| Compound | Symmetry | Case | observed | Theory | Remark | Magnetic moment [μ_B/atom] |
|---|---|---|---|---|---|---|
| MnGeBO5 | Cmme | - | - | r²SCAN+U | - | 0.0 |
| V4Mn2Fe3 | P-3m1 | - | - | r²SCAN | - | 0.6 |
| La-Fe-Ga compound LaFe$_2$Ga | P6$_3$/mmc, hexagonal | at the lattice parameters of LaFe$_2$Si | - | HSE | - | 1.2 |
| Tl$_2$TcBr$_2$Cl$_4$ | I4/mmm, tetragonal | - | - | r²SCAN+rVV10 | - | 0.0 |
| InSbS | C2/m, monoclinic | - | - | r²SCAN+rVV10 | - | 0.0 |
| samarium beryllium aluminum oxide Sm$_4$Be$_2$Al$_2$O$_{11}$ | C2, monoclinic | - | - | r²SCAN | 4f moments left out | 0.0 |
| gadolinium chromium nitride Gd$_2$CrN$_2$ | I4/mmm, tetragonal | - | - | r²SCAN | - | 0.0 |
| MgFeGaO4 | P4122 | - | - | r²SCAN+U | - | 0.0 |
| barium silver gallium selenide Ba$_7$AgGa$_5$Se$_{15}$ | P31c, trigonal | - | - | r²SCAN+rVV10 | - | 0.0 |
| beta′-LiNiPO$_4$ | - | - | - | r²SCAN+U | - | 0.0 |
| ZrFe4Al8 | I4/mmm | at 5 GPa | - | MVS | - | 0.6 |
| Ho-Mn-Sn compound HoMn$_6$Sn$_6$ | P6/mmm, hexagonal | - | saturation moment per atom 0.2508 μB (10 K, magnetization) | r²SCAN | 4f moments left out; the magnetic order is undecided | 0.0 |
| Fe-Co-Ni compound FeCo$_3$Ni$_2$ | P3m1, trigonal | - | - | GGA-PBEsol | - | 1.4 |
| iron rhodium oxide FeRhO$_4$ | P2$_1$/c, monoclinic | - | - | r²SCAN+U | - | 0.5 |
| Y3Ti4O12 | Pnma | - | - | r²SCAN+U | - | 0.0 |
| CoRh8 | I4/mmm | - | - | r²SCAN | - | 0.0 |
| ScVCr2O6 | R3 | - | - | LDA | not the ground state | 0.8 |
| Ag-Zn compound Ag$_3$Zn | P6$_3$/mmc, hexagonal | - | - | r²SCAN | - | 0.0 |
| Y2CTe | Fd-3m | - | - | r²SCAN | - | 0.0 |
| silver hafnium fluoride Ag$_3$Hf$_2$F$_{14}$ | P$\bar{1}$, triclinic | - | - | r²SCAN | - | 0.0 |
| Heusler MnCo$_2$Ge | - | biaxial ε$_∥$ = -3%, (001) plane | unstrained MnCo2Ge (L21, Fm-3m): saturation moment per atom 1.28 μB (spontaneous magnetisation at 4.2 or 5 K) | GGA-PBEsol | - | 1.2 |
| rubidium titanium oxide RbTi$_4$O$_8$ | Cm, monoclinic | - | - | r²SCAN+U | - | 0.0 |
| tungsten iron sulfide W$_3$FeS$_4$ | P$\bar{1}$, triclinic | - | - | HSE | - | 0.5 |
| full-Heusler Co$_2$TiSi | - | - | saturation moment per atom 0.49 μB (L2_1 Heusler, 5 K, SQUID magnetometry) | LDA | - | 0.4 |